1. demicheleite-(Cl) (BiSCl) (Pnma): r2SCAN+rVV10 vibrational entropy (50 K) 20.1 J/(mol K), vibrational entropy (100 K) 47.4 J/(mol K), vibrational entropy (200 K) 88.2 J/(mol K), vibrational entropy (298 K) 115.8 J/(mol K), vibrational entropy (600 K) 166.5 J/(mol K), vibrational entropy (1000 K) 204.3 J/(mol K) [observed: standard entropy 126.8 J/(mol K) (298 K, from decomposition pressure functions)]